First-principles data

HSE06 on a learned potential's paths run on cubic Lu2O3, vacancy-mediated Lu self-diffusion, ion charge: 3, path: the easiest finished: E_mig = 2.50 eV
r2SCAN run on BaTa2As2O11 [R-3m], +4.5% shear strain between [1-100] and [11-20] finished: ΔE vs. the undeformed cell = 5.762 meV/atom, shearing stress = 2.561 GPa
r2SCAN run on Al6As4PSb [Pmm2, #25] finished: G_VRH = 43.36 GPa, E_VRH = 108.9 GPa, ν_H = 0.256, estimated Vickers hardness (empirical correlation) = 6.547 GPa, polycrystalline longitudinal elastic wave velocity v_l = 6.041 km/s
r2SCAN run on Ta7Fe6 [R-3m] finished: linear thermal expansion coefficient α_a at 300 K = 7.3 10⁻⁶/K, b-axis CTE at 300 K = 7.3 10⁻⁶/K, linear thermal expansion coefficient along the c axis at 300 K = 3.6 10⁻⁶/K
r2SCAN+U run on Ag3Ni2O6Rh [C2/m, #12] finished: resistivity × MFP, worst axis = 36.3 ×10⁻¹⁶ Ω m², current spin polarization = 100 %
r2SCAN + spin-orbit coupling run on O4SiZn2 phase II, valence-band holes (remark: The holes are so heavy that they may hop rather than move in bands, which the calculation assumes) finished: thermoelectric power (TEP) at 900 K with doping of 1e+18 per cubic centimetre = 884 μV K⁻¹, thermoelectric power (TEP) at 900 K with doping of 1e+19 per cubic centimetre = 686 μV K⁻¹, thermoelectric power (TEP) at 900 K with doping of 1e+20 per cubic centimetre = 488 μV K⁻¹, thermoelectric power (TEP) at 900 K with doping of 1e+21 per cubic centimetre = 289 μV K⁻¹
r2SCAN+rVV10 run on BaCl6NaSc [P-31c, #163] finished: calculated energy band gap = 4.6 eV
r2SCAN run on B5Ca3ClH2Na2O18S2 [C2/c, #15] finished: square root of the a-axis mean-square displacement of Na at 298 K = 0.131 angstrom, r.m.s. amplitude of vibration of sodium parallel to the b axis at 298 K = 0.146 angstrom, root-mean-square displacement of sodium along the c axis at 298 K = 0.144 angstrom, square root of the a-axis mean-square displacement of Ca at 298 K = 0.090 angstrom, r.m.s. amplitude of vibration of calcium parallel to the b axis at 298 K = 0.095 angstrom, root-mean-square displacement of calcium along the c axis at 298 K = 0.089 angstrom
r2SCANh run on rock-salt KBr [Fm-3m] finished: bulk modulus = 16 GPa [lab value: bulk modulus = 14.8 GPa]
r2SCAN run on AsFePd [P2_1/m, #11] finished: plasma frequency ω_p = 2.93 eV, √⟨v_F²⟩ = 3.24 ×10⁵ m/s, bulk resistivity × electron mean free path = 20.4 ×10⁻¹⁶ Ω m², ω_p,min = 2.00 eV, ω_p,max = 3.61 eV, ρλ product along the best axis = 14.3 ×10⁻¹⁶ Ω m²
r2SCAN + spin-orbit coupling run on In2MgS2Se2 [R-3m, #166] finished: Seebeck coefficient S of the undoped material at 900 K = -760 μV K⁻¹
r2SCAN0 run on HfMo2 [Fd-3m, #227] finished: heat of formation = -0.2 eV/atom [lab value: formation enthalpy = -0.06633 eV/atom (powder, high-temperature direct synthesis calorimetry)]
r2SCAN run on Mn4Ni [I4/m, #87] finished: max. atomic moment = 3.73 μ_B, magnetisation μ_0M = 0.00 T, unsigned degree of spin polarisation at E_F = 0.00 %, energy gain of the FM state over the most stable alternative spin configuration = -132 meV per magnetic atom
r2SCAN run on Hf4MoS [C2/m] finished: modulus of rigidity = 64.4 GPa, modulus of elasticity in tension = 166 GPa, Poisson's ratio σ = 0.29, density = 11.7 g/cm^3, hydrostatic bulk modulus = 131 GPa, universal anisotropic index = 0.17
r2SCAN run on Al12BaPt6 [R-3m, #166] finished: mean Bader charge on barium atoms = 1.15 e, mean Bader charge on platinum atoms = -3.63 e, mean Bader charge on aluminum atoms = 1.72 e
B3LYP run on B16O47Rh16S [P1, #1] finished: mean atomic volume = 9 Å3/atom
HSE06 run on AsLa2Ni2Si [P-6m2, #187] finished: heat of formation = -1.0 eV/atom
r2SCAN run on PPd5Zn [P4/mmm, #123] finished: volume-normalised absorption cross-section of a small spherical particle in water over 400–700 nm = 15 μm²/μm³, volume-normalised absorption cross-section of a small spherical particle in water over 700–1350 nm = 4.4 μm²/μm³
Boltzmann equation in PET-OMat, on a structure that the potential relaxed and DFT didn't run on Cr2MgO4 [Fd-3m, #227], temperature: 600 (remark: without scattering by spins) finished: κ_ph,b (600 K, MLIP + BTE) = 21.46 W/(m·K), lattice contribution to the c-axis thermal conductivity at 600 K from Boltzmann transport theory with a machine learning potential (MLP) = 21.46 W/(m·K)
r2SCAN+U run on CaVSi2O7 [C2] finished: upper bound on the polarization switching barrier = 555 meV/atom
r2SCAN run on low-temperature phase BiMn [P6_3/mmc, #194] finished: total magnetic moment per atom = 2.0 Bohr magnetons per atom [lab value: saturation moment per atom = 1.92 μB (NiAs type, low-temperature phase)]
r2SCAN run on BaNiZn4 [Immm, #71] finished: number of 5p electrons per barium atom in filled states = 6.0, DOS-weighted average of E − E_F over occupied Ba 5p states = -14.00 eV, number of 3d electrons per nickel atom in filled states = 9.1, DOS-weighted average of E − E_F over occupied Ni 3d states = -1.96 eV, number of 3d electrons per zinc atom in filled states = 10, DOS-weighted average of E − E_F over occupied Zn 3d states = -7.33 eV
r2SCAN run on Al2CaS4 [Cccm, #66], for T = 600 K finished: κ_lat = 1.7 W/(m·K), phonon thermal conductivity of the isotopically pure crystal = 1.7 W/(m·K), κ_ph with boundary scattering for 100 nm grains = 1.5 W/(m·K), lattice thermal diffusivity = 0.96 mm²/s, volumetric specific heat at constant volume = 1.81 MJ/(m³ K), heat-capacity-weighted anharmonic phonon linewidth as a percentage of frequency = 4.1
r2SCAN + spin-orbit coupling run on Ga11NO15 [P1, #1] finished: energy separation of the spin-split valence bands = 0.00 meV, CB spin splitting = 0.00 meV